| compound | space group | case | experimental value | functional | remark | result |
|---|---|---|---|---|---|---|
| orpiment (As2S3) | P21/c | - | bulk modulus 13.3 GPa (monoclinic alpha (orpiment), 300 K, high-pressure powder XRD) | r2SCAN+rVV10 | - | bulk modulus K 21 GPa |
| trigonal CdHgZn6S8 | P3m1 | - | - | PET-MAD-S 1.6 (machine-learned potential) | - | bulk modulus K 69 GPa |
| Nd2Zn6Ge3 | P-62m | - | - | r2SCAN | - | bulk modulus K 86 GPa |
| orthorhombic ordered Ga0.5Al0.5N | Pmc2_1 | - | - | r2SCAN | - | effective electron mass in the c direction 0.26 m0; electron effective mass along [100] 0.26 m0; electron m* (∥ b) 0.28 m0 |
| orthorhombic LaZn3 | Pmmn | - | - | r2SCAN | - | average Bader charge of La 1.35 e; average Bader charge of Zn -0.45 e |
| Sr3Rh2Zn3 | Pnma | - | - | r2SCAN | - | average Bader charge of Sr 1.28 e; average Bader charge of Rh -1.34 e; average Bader charge of Zn -0.39 e |
| monoclinic ordered Sr1.5Ca0.5Au | C2/m | - | - | r2SCAN | - | convex hull distance ΔE_hull 44 meV/atom; E_coh 2.95 eV/atom; density 5.15 g/cm³; heat of formation with spin-orbit effects included -0.570 eV/atom |
| NaCa4(BO3)3 | Ama2 | - | volume 11.50 Å³/atom (295 K, diffraction) | r2SCAN | - | volume per atom 11 Å³ per atom |
| film of fcc Ag(100) on cubic SrO(100) | - | - | - | r2SCAN+rVV10 | - | shortest distance across the interface 2.61 Å; interface dipole 1.86 eV |
| monoclinic MgZn3W4O16 | P2 | hole carriers | - | HSE06 + spin-orbit coupling | - | Seebeck coefficient at room temperature and a carrier concentration of 1e+18 cm⁻³ 687 uV/K; Seebeck coefficient at room temperature and a carrier concentration of 1e+19 cm⁻³ 489 uV/K; Seebeck coefficient at room temperature and a carrier concentration of 1e+20 cm⁻³ 296 uV/K; Seebeck coefficient at room temperature and a carrier concentration of 1e+21 cm⁻³ 131 uV/K |
| Heusler Co2MnGa | Fm-3m | +2% biaxial strain in the (111) plane, other dimensions held | unstrained Co2MnGa (Fm-3m): band gap 0 eV (a metal, no gap) | TPSS | - | computed band gap 0.0 eV |
| hexagonal CaMgGa | P-62m | - | - | r2SCAN | - | energy below which phonons contribute half of the electrical resistivity at 77 K 12 meV |
| triclinic C16H28N6O16U2 | P-1 | - | - | r2SCAN+rVV10 | - | V_zz(U) 98.0 ×10²¹ V/m²; (V_xx − V_yy)/V_zz at the U site 0.29 |
| rhombohedral K3NaU3S8 | R-3m | - | - | r2SCAN+rVV10 | - | V_zz(K) -1.46 ×10²¹ V/m²; (V_xx − V_yy)/V_zz at the K site 0.73; abs(C_Q) for K 2.13 MHz; highest nuclear quadrupole resonance frequency of potassium 1.16 MHz; V_zz(Na) 0.43 ×10²¹ V/m²; (V_xx − V_yy)/V_zz at the Na site 0.00 |
| tetragonal Ba2InO3I | P4/nmm | - | - | r2SCAN+rVV10 | - | volume per atom 22 Å³ per atom |
| Sc6O5 | C2/m | F substituting for O (site 3 of 3), 1 in 15 | - | PBEsol | - | N(E) within ~0.4 eV of E_F 0.472 states/eV per atom |
| monoclinic Ba16Mn7CrO32 | C2/m | - | - | r2SCAN+U | - | density 6.31 g/cm³; formation energy with respect to competing phases 32 meV/atom |
| orthorhombic strontium hafnate (SrHfO3) | Cmcm | - | SrHfO3 (cubic perovskite, Pm-3m): band gap 6.1 eV | HSE06 | - | computed band gap 4.7 eV |
| monoclinic LaMgFeSnO6 | Pc | - | - | r2SCAN+U and HSE06 | - | static dielectric constant 26 |
| tetragonal Zr6AgAu | I4/mmm | - | - | r2SCAN | - | imaginary dielectric function ε_2 (interband only) at 0.5 eV 80; imaginary dielectric function ε_2 (interband only) at 0.75 eV 54; imaginary dielectric function ε_2 (interband only) at 1 eV 45; imaginary dielectric function ε_2 (interband only) at 1.25 eV 42; imaginary dielectric function ε_2 (interband only) at 1.5 eV 35; imaginary dielectric function ε_2 (interband only) at 2 eV 26 |
| orthorhombic BaPd2Sn5 | Immm | 119Sn Mössbauer parameters | - | r2SCAN | - | average isomer shift relative to CaSnO3 or SnO2 2.36 mm/s |
| Bi2S6O21 | P-1 | N on O's site, site 2i at 0.26 0.72 0.44, in the growth that favours it most | - | r2SCAN with HSE06 band edges | - | defect formation energy at mid-gap 2.25 eV |
| cubic Ti3Ga2N | P4_132 | - | - | r2SCAN | - | unscreened Drude ħω_p 2.33 eV; lowest plasmon frequency 17.19 eV; solar absorptance of an opaque sample 49 %; VLT (10 nm film) 22 %; absorptive part ε_2 of the interband dielectric function averaged from 800 to 2500 nm 29 |
| monoclinic Pd2Au3Sn8 | P2/m | - | - | r2SCAN | - | Bader volume averaged over Pd sites 21.0 Å3; Bader volume averaged over Au sites 25.3 Å3; Bader volume averaged over Sn sites 23.8 Å3 |
| orthorhombic Hf2TaN | Cmmm | - | - | HSE06 | - | lowest zone-center optical phonon frequency (negative if imaginary) 113.3 cm-1 |
| monoclinic Sr2Pd6InSi | C2/m | - | - | r2SCAN | - | 400–700 nm absorption cross section per volume of a sphere in water in the small-particle limit 19 μm²/μm³; 700–1350 nm absorption cross section per volume of a sphere in water in the small-particle limit 7.9 μm²/μm³ |
| orthorhombic Co5IrPt6 | Immm | - | - | r2SCAN | - | first-neighbor distance r(Co–Pt) 2.64 Å; first-neighbor distance r(Co–Ir) 2.67 Å |
| tetragonal Mg3PdAu4 | P4/mmm | - | - | r2SCAN | - | per-atom electron population of the occupied Pd(4d) states 9.5; occupied Pd 4d band center relative to the Fermi level -2.51 eV; per-atom electron population of the occupied Au(5d) states 9.8; occupied Au 5d band center relative to the Fermi level -4.96 eV |
| cubic BiRhSe | P2_13 | substitutional bromine on the selenium site | - | r2SCAN with HSE06 band edges | further charges may be stable | E(+/0) - E_VBM 0.68 eV; E_CBM - E(+/0) 0.02 eV |
| ZnCoPdO4 | Imma | - | - | HSE06 | - | electronic contribution to the dielectric constant 6.06; refractive index (RI) 2.46; refractive index anisotropy (Δn) 0.425; electronic zero-frequency reflectivity R(0) 0.178; electronic polarizability 11.5 Å³ per formula unit |
| rhombohedral KY4Bi2Te3 | R-3m | spin-orbit: if heavy | - | the Boltzmann equation for a metal (on r2SCAN's electron-phonon coupling, with PBEsol's spin-orbit correction) | - | intrinsic (phonon-limited) resistivity ρ_e-ph at room temperature (r²SCAN plus SOC correction, if any) 79.34 micro-ohm cm; ρ_el-ph (T = 300 K, lowest-resistivity direction) 53.54 micro-ohm cm; ratio of the resistivity along the least conductive direction to that along the most conductive 40.61; r2SCAN electron mean free path at room temperature, including any spin-orbit correction 7.3 nm; electron transport relaxation time τ_tr at room temperature (Drude model, r2SCAN, incl. any SOC correction) 13.2 fs; r2SCAN resistivity of a square wire of width 8 nm at room temperature, including any spin-orbit correction 82.1 micro-ohm cm |
| rhombohedral SrLa2HfO6 | R3 | evaluated at temperature T = 300 K | - | r2SCAN | - | phonon thermal conductivity along the a axis 5.0 W/(m K); κ_ph ∥ b 5.0 W/(m K); κ_L,c 3.5 W/(m K) |